Simulation summary

[PBEsol+D3] cubic potassium auride oxide (K3AuO) [Pm-3m], biaxially strained by -0.5% in the (001) plane: volume = 26.9 Å³/atom [experiment: unstrained K3AuO (Pm-3m): volume 28.78 Å³/atom (diffraction)]
[PBE] A15 Zr3Sn: volume = 22.4 Å³/atom [experiment: volume 22.31 Å³/atom (diffraction)]
[r2SCAN+rVV10] LaNi12Be [Fm-3c]: volume = 12.0 Å³/atom
[LDA] trigonal WMoC [P3m1]: volume = 12.0 Å³/atom
[PBEsol] tetragonal ordered Ga0.25Al0.75As [P-4m2]: volume = 22.9 Å³/atom
[PBE+D3] zinc-blende ZnSe [F-43m]: volume = 22.7 Å³/atom [experiment: volume 22.55 Å³/atom (diffraction)]
[r2SCAN] Ti2ReCu2H2 [I4mm]: volume = 10.8 Å³/atom
[PBE] γ-CuTi-type ZrAg: volume = 20.3 Å³/atom [experiment: volume 19.85 Å³/atom (diffraction)]
[r2SCAN+rVV10] tetragonal NaCoSeCl [P4/nmm]: volume = 20.9 Å³/atom
[r2SCAN] cubic ScPtC [F-43m]: volume = 13.8 Å³/atom
[rev-vdW-DF2] Ba5Sb2Te5F6 [P4mm]: volume = 27.7 Å³/atom
[r2SCAN] tetragonal CaCuS2 [P4/mmm]: volume = 19.9 Å³/atom
[PBEsol] antifluorite sodium telluride, at 4.5 gigapascals: volume = 27.0 Å³/atom [experiment: Na2Te (Fm-3m) at ambient pressure: volume 32.42 Å³/atom (diffraction)]
[r2SCAN] HfZrB2 [Amm2]: volume = 13.2 Å³/atom
[r2SCAN+rVV10] RuGaAl [I4mm]: volume = 13.7 Å³/atom
[r2SCAN+U+rVV10] NaMnO2 [P21/c]: volume = 10.5 Å³/atom [experiment: NaMnO2 (C2/m): volume 10.70 Å³/atom (diffraction)]